Calculated properties

| Compound | Space group | System | Functional | Result | experiment |
|---|---|---|---|---|---|
| trigonal STGS (Sr3Ga3TaSi2O14) | P321, #150 | - | B3LYP | mean atomic volume 13.6 A^3/atom | volume 13.15 Å³/atom (diffraction) |
| orthorhombic GeSSb | Pnna, #52 | 300 K | r²SCAN+rVV10 | median phonon group velocity (heat-carrying modes, minimum-κ direction) 1.0 km/s; τ_median of heat carriers along the axis of smallest κ 110 ps | - |